When NaCl-type CsH is calculated with PET-OMat-S (machine-learned potential), the volume is 33.5 Å³/atom. As measured, it has a volume of 32.40 Å³/atom (diffraction). When Ta3Sc2S6 (space group R32) is calculated with PET-MAD-S 1.6 (machine-learned potential), the volume is 17.7 Å³/atom. We ran LDA on NaGeH3 (space group P21/m) and found that its volume is 12.4 Å³/atom. When CISb (space group Pmmn) is calculated with r2SCAN+D3(BJ), the volume is 37.9 Å³/atom. We ran r²SCAN on W2GeP (space group P4mm) and found that its volume is 14.5 Å³/atom. We ran MACE-MPA-0 (machine-learned potential) on Sc2Ag (space group I4/mmm) and found that its volume is 22.3 Å³/atom. When Nb2Te (space group P4/nmm) is calculated with rVV10, the volume is 22.4 Å³/atom. When RbAgOsCl6 (space group P1) is calculated with r2SCAN+rVV10, the volume is 26.9 Å³/atom. When CoNi3V2Si6 (space group Fmm2) is calculated with GGA-PBEsol, the volume is 13.0 Å³/atom. We ran LDA on Pb3Sn2S3Se2 (space group R3m) (external pressure of 0.5 GPa) and found that its volume is 25.1 Å³/atom. We ran rigid-ion Morse (force field) on ZrTiGe2O8 (space group C222) and found that its volume is 11.5 Å³/atom. When AcBi12Sc11O36 (space group P1) is calculated with r²SCAN, the volume is 14.0 Å³/atom. We ran GGA-PBEsol on ErTi2Ga4 (space group I4/mmm) ((001) in-plane biaxial strain of +0.5%) and found that its volume is 17.2 Å³/atom. Experiment gives unstrained ErTi2Ga4 (I4/mmm) a volume of 17.57 Å³/atom (diffraction). When AuAl (space group P4/nmm) is calculated with r²SCAN, the volume is 16.7 Å³/atom. We ran r²SCAN on La2Rh5InSi2 (space group P4/mbm) and found that its volume is 17.9 Å³/atom. We ran r2SCAN+U on RbCuO (space group Cmcm) and found that its volume is 23.4 Å³/atom. In the lab, RbCuO (I4/m) shows a volume of 22.12 Å³/atom (diffraction). When NaCuScTe3 (space group P21/m) is calculated with r2SCAN+rVV10, the volume is 27.2 Å³/atom. We ran r²SCAN on Na2Ga2SiS6 (space group Fdd2) and found that its volume is 23.2 Å³/atom. When Ca2NiRh4As3 (space group P-4m2) is calculated with r²SCAN, the volume is 17.2 Å³/atom. We ran r2SCAN+D3(BJ) on AgSb2F12 (space group P-1) and found that its volume is 14.1 Å³/atom. Measurements on AgSb2F12 (P-1) find a volume of 14.65 Å³/atom (diffraction). We ran r²SCAN on Li2TaNbSe4 (space group P-6m2) and found that its volume is 18.1 Å³/atom. When KCu2Br2Cl (space group Cmcm) is calculated with r2SCAN+rVV10, the volume is 25.0 Å³/atom. When AgCO3 (space group C2/c) is calculated with r²SCAN, the volume is 11.7 Å³/atom. When Li3ClBr2 (space group Imm2) is calculated with LDA, the volume is 21.8 Å³/atom. We ran r²SCAN on Ba(ClO3)2·H2O (space group C2/c) and found that its volume is 13.7 Å³/atom. As measured, it has a volume of 13.44 Å³/atom (diffraction). We ran HSE on MgZr2In (space group Cmmm) and found that its volume is 21.8 Å³/atom. We ran rVV10 on C14H10 (space group P21) (at 2 GPa) and found that its volume is 8.5 Å³/atom. In the lab, C14H10 (P21) at ambient pressure shows a volume of 10.09 Å³/atom (diffraction). We ran r2SCAN+rVV10 on RuNb2O7 (space group P21) and found that its volume is 11.8 Å³/atom. When Ba2RhPd3Sb4 (space group P-4m2) is calculated with r²SCAN, the volume is 24.3 Å³/atom. We ran r²SCAN on PbS (space group Pm-3m) and found that its volume is 24.1 Å³/atom. When PbS (Fm-3m) is measured, the volume is 25.91 Å³/atom (150 K, diffraction). When LaCo2NiC (space group P4/mmm) is calculated with MS-PBEl, the volume is 12.7 Å³/atom. When BaMgZrSe4 (space group P4/nbm) ((001) in-plane biaxial strain of +0.8%) is calculated with PET-OMat-S (machine-learned potential), the volume is 33.6 Å³/atom.